DFT results

GW (G₀W₀@PBE) gives rock-salt MgSe a computed band gap of 2.91 eV. In the lab, MgSe (zinc blende, F-43m) shows a band gap of 4.05 eV (300 K).

GGA-PBEsol gives cubic perovskite CsCaF3 [Pm-3m] a computed band gap of 7.07 eV.

HSE06@PBE predicts that Cd2MgSeTe2 [P3m1] (ε = -2.4% along [1-100], all other strain components zero) has a computed band gap of 1.58 eV.

r²SCAN predicts that CrH4O6Ta [P1] has a computed band gap of 2.46 eV.

HSE gives EuO [Fm-3m] a computed band gap of 0.22 eV. When it is measured, the band gap is 1.15 eV.

LAK predicts that BiCuPdSn [P3m1] has a computed band gap of 0.00 eV.

GGA-PBEsol predicts that a nanosheet of GeSSb2Te3 has a computed band gap of 0.20 eV.

HSE predicts that B3Br2Li2N3 [P321] has a computed band gap of 4.99 eV.

r²SCAN gives CdN2Si [R3m] ((0001) biaxial strain, ε = -0.5%) a computed band gap of 0.00 eV.

HSEsol gives Li4PbSnS4 [P3m1] a computed band gap of 1.41 eV.

HSEsol gives SSb2SeTe [P21/m] a computed band gap of 0.22 eV.

GGA-PBE gives Au2K [P6/mmm] a computed band gap of 0.00 eV.